HSE06 hybrid DFT predicts that CuAu-ordered InGaP2 (P-4m2, tetragonal) has a calculated smallest direct gap of 1.884 eV. Experiment gives Ga0.5In0.5P (alloy, F-43m) a band gap of 1.92 eV (298 K, totally disordered alloy, near 1:1 Ga:In).
DFT-LDA gives tetragonal N2 Sr2 Zn1 (I4/mmm, tetragonal) a calculated smallest direct gap of 0.764 eV.
PET-OMAD-S (machine-learned potential) gives cubic Ag2 In1 Mg1 (Fm-3m, cubic) a lowest optical phonon at the zone centre (negative if imaginary) of 80.41 cm⁻¹.
PBEsol+D3(BJ) gives trigonal Be1 Cd1 S1 Se1 (P3m1, trigonal) a lowest optical phonon at the zone centre (negative if imaginary) of 67.13 cm⁻¹.
PET-OMAD-S (machine-learned potential) predicts that VTaNbC3 (I4mm) has a shear modulus (Hill average) of 163.8 GPa, a Young's modulus (Hill average) of 412.8 GPa, an elastic constant C11 of 521.8 GPa, an elastic constant C12 of 234.9 GPa, an elastic constant C13 of 138.1 GPa and an elastic constant C33 of 525.4 GPa.
r2SCAN meta-GGA predicts that LiYSe2 (I41/amd) has a magnetic moment of 0.00 μB per atom.
r²SCAN+rVV10 predicts that the (001) surface of WSiO5 (P4/n) has a surface energy of 0.49 J/m².
Tersoff (force field) predicts that hexagonal-diamond germanium (P6_3/mmc, hexagonal) (started as lonsdaleite) has a volume of 22.6 Å³ per atom. In the lab, Ge (Fd-3m) shows a volume of 22.63 Å³/atom (diffraction).
r²SCAN+rVV10 predicts that ThAs2 (Pnma) has a volume of 24.0 Å³ per atom. In the lab, ThAs2 (P4/nmm) shows a volume of 23.86 Å³/atom (diffraction).
HSE06@PBE predicts that zinc-blende aluminum monophosphide (+2.4% biaxial strain in the (001) plane, other dimensions held) has a calculated band gap of 2.24 eV. Experiment gives unstrained AlP (F-43m) a band gap of 2.45 eV (300 K, indirect).
r²SCAN+rVV10 gives triclinic Al1 Rb1 Si2 Te6 (P1, triclinic) a lowest optical vibration of 42 cm⁻¹, a highest vibration at Γ, with the longitudinal shift of 390 cm⁻¹ and a frequency of Rb in step with its own copies of 52 cm⁻¹.
r2SCAN meta-GGA predicts that SrPd2GaAl (I4mm) has a density of 6.49 g/cm³, a cohesive energy of 4.02 eV/atom and a states at Fermi level of 0.50 per eV per atom.
r²SCAN+rVV10 gives Ba2ZnGeSb (Pbcm) a magnetic moment of 0.00 μB per atom.
GGA-PBEsol gives CuScOS (P4/nmm) a density of 4.93 g/cm³.
r2SCAN meta-GGA predicts that monoclinic B9 O1 (C2/m, monoclinic) has a volume of 7.3 Å³ per atom.
r2SCAN meta-GGA predicts that orthorhombic Lu2 O5 Se1 (Cmc2_1, orthorhombic) has a volume of 14.6 Å³ per atom.